Cs2NbI4Cl2 (I4/mmm)
functional: HSE06
calculated minimum vertical gap between the valence and conduction bands: 1.63 eV

Ag2Cs3Cl2Br3 (I4/mmm), +1% uniaxial strain along [110]
functional: CHGNet 0.3.0 (machine-learned potential)
volume per atom: 39.2 Å3/atom

TaMg2N3 (C2/m), CB electrons
functional: HSE06 + SOC
peak τ-scaled power factor σS²/τ at 300 K under the constraint abs(S) ≥ 100 μV K⁻¹: 3.4 ×10¹⁰ W/(m K² s)
peak τ-scaled power factor σS²/τ at 600 K under the constraint abs(S) ≥ 100 μV K⁻¹: 26 ×10¹⁰ W/(m K² s)

ErFeO3 (Pnma)
functional: B3LYP
lattice constant a: 5.604 Å
cell parameter along the b axis: 7.662 Å
unit-cell parameter c: 5.276 Å
expt.: a = 5.582, b = 7.591, c = 5.263 Å (diffraction, on the paper's own axes)